Computed values

O7Rb2SrU2 [No. 139] | DFT-HSE06 | size of the largest magnetic moment inside any uranium atomic sphere 0.83 μB
FeTe2W [No. 156] | DFT-HSE06 | size of the largest magnetic moment inside any iron atomic sphere 1.93 μB
NiO7P2Zn [No. 2] | DFT-HSE06 | size of the largest magnetic moment inside any nickel atomic sphere 1.74 μB
Cl7Cs3Pd2 [No. 139] | DFT-HSE06 | size of the largest magnetic moment inside any palladium atomic sphere 1.07 μB
F6InMo [No. 148] | DFT-HSE06 | size of the largest magnetic moment inside any molybdenum atomic sphere 1.77 μB
F8NaSr2U [No. 139] | DFT-HSE06 | size of the largest magnetic moment inside any uranium atomic sphere 2.57 μB
VOBrCl [C2] | DFT-HSE06 | size of the largest magnetic moment inside any vanadium atomic sphere 0.74 μB | size of the largest magnetic moment inside any oxygen atomic sphere 0.12 μB
LiMnInBr4 [P21/m] | DFT-HSE06 | size of the largest magnetic moment inside any manganese atomic sphere 4.43 μB
CaNi2O4 [No. 62] | DFT-HSE06 | size of the largest magnetic moment inside any nickel atomic sphere 1.12 μB | size of the largest magnetic moment inside any oxygen atomic sphere 0.11 μB
CuF6Zn2 [No. 14] | DFT-HSE06 | size of the largest magnetic moment inside any copper atomic sphere 0.83 μB
MnO6PaRe [No. 163] | DFT-HSE06 | size of the largest magnetic moment inside any manganese atomic sphere 4.25 μB | size of the largest magnetic moment inside any rhenium atomic sphere 0.82 μB
CoF2 [No. 225] | DFT-HSE06 | size of the largest magnetic moment inside any cobalt atomic sphere 2.72 μB [experimental value: CoF2 (P42/mnm): ordered moment 2.57 μB (for Co, at a low temperature)]